First-principles data

* NdAlGe2O7 (P21/c), at 600 K: DFT-r2SCAN frequency at 50% cumulative lattice thermal conductivity 61 cm⁻¹, frequency at 90% cumulative lattice thermal conductivity 148 cm⁻¹
* tetragonal Cu2Ni4Sc (I4/mmm, tetragonal): DFT-r2SCAN R at λ = 450 nm 58 %, R at λ = 550 nm 62 %, R at λ = 633 nm 63 %, R at λ = 650 nm 63 %
* trigonal Zn2CaN2 (P-3m1, trigonal): DFT-HSE06 theoretical Eg^dir 1.87 eV [lab value: band gap 1.9 eV (crystalline Zn2CaN2, powder, 300 K, optical absorption)]
* monoclinic Ga3Na2KTe6 (C2/m, monoclinic): DFT-r2SCAN formation enthalpy -0.56 eV/atom
* tetragonal Cu2BaBSe4 (I-42m, tetragonal): DFT-r2SCAN L* 49, CIE a* -2, colour coordinate b* -10, metric chroma C*ab 11
* tetragonal Ag2Mg4Sr (P4_2/mnm, tetragonal), (110) face, top layer Sr2Ag2, then 2 Mg: DFT-r2SCAN WF 2.80 eV
* Sr3Pt3Zn (Cmcm): Meep, on r2SCAN polarization extinction ratio (PER) of the wire grid at 248 nm 19.9 dB, optical transmission through the wire-grid polarizer (WGP) at 248 nm 43 %
* trigonal Tl2Y2SSe3 (P3m1, trigonal), V_Y^0 (next to 6 Se), 32-atom supercell: DFT-r2SCAN mean outward NN displacement Δr around the defect 0.005 Å, displacement d_max of the most displaced host atom 0.855 Å
* Ta4V2C3 (P3m1), neutral Ta vacancy (site 2 of 4), 36-atom cell, from the pure elements: SevenNet-0 (machine-learned potential) E_f 3.77 eV
* hexagonal NiCsBr3 (P6_3/mmc, hexagonal): r2SCAN+U+rVV10 electron density-of-states effective mass 8.9 mₑ, effective DOS Nc (T = 300 K) 6.6e+20 per cm³, energy difference from the first conduction band to the next with the same spin 0.00 eV, mh* 2.7 mₑ, density of states effective mass of holes 9.3 mₑ, hole effective density of states (Nv) at 300 K 7.1e+20 per cm³
* monoclinic C14H14MnN10 (P2_1/c, monoclinic): DFT-HSE06 theoretical electronic band gap 1.92 eV
* orthorhombic BiBa2Se4 (Pbam, orthorhombic): r2SCAN+rVV10 centre of gravity of the occupied Se 4p states with respect to the Fermi energy -1.46 eV